DFT results

Q: What does DFT-r2SCAN give for Al2WTi3C2 (space group P3m1)?
A: The volume is 13.6 Å³ per atom.

Task: estimate the r2SCAN+rVV10 result for SnTe (space group R-3m).
Answer: volume 33.6 Å³ per atom
Measurements on SnTe (Fm-3m) find a volume of 31.45 Å³/atom (diffraction).

Q: What does DFT-r2SCAN give for AlLiH4 (space group Cc)?
A: The volume is 15.7 Å³ per atom.
Experimentally, AlLiH4 (P21/c) has a volume of 11.47 Å³/atom (diffraction).

Task: estimate the PBEsol+D3(BJ) result for SnKAs (space group P63mc).
Answer: volume 29.2 Å³ per atom
Experimentally, it has a volume of 31.13 Å³/atom (diffraction).

Task: estimate the DFT-PBEsol result for ScLaO3 (space group P-6m2) (at 1.5 GPa).
Answer: volume 18.1 Å³ per atom
Experiment gives ScLaO3 (Pnma) at ambient pressure a volume of 13.31 Å³/atom (diffraction).

Q: What does r2SCAN+rVV10 give for MgLi2Cl4 (space group I-42m)?
A: The volume is 23.0 Å³ per atom.

Q: What does DFT-r2SCAN give for CuRhZr2 (space group Fm-3m)?
A: The volume is 17.5 Å³ per atom.

Q: What does DFT-PBEsol give for rock-salt NbC (space group Fm-3m) (at 4 GPa)?
A: The volume is 10.9 Å³ per atom.
Experiment gives NbC (Fm-3m) at ambient pressure a volume of 11.16 Å³/atom (diffraction).

Task: estimate the DFT-r2SCAN result for rock-salt ScC.
Answer: volume 12.8 Å³ per atom

Q: What does DFT-PBEsol give for Ru2LaP2 (space group I4/mmm)?
A: The volume is 17.1 Å³ per atom.

Q: What does DFT-PBEsol give for rock-salt SrTe (-1% uniaxial strain along [001])?
A: The volume is 35.9 Å³ per atom.

Q: What does DFT-r2SCAN give for epsilon-SnAg3 (space group Pmmn)?
A: The volume is 18.8 Å³ per atom.
In experiments on it, the volume is 18.49 Å³/atom (diffraction).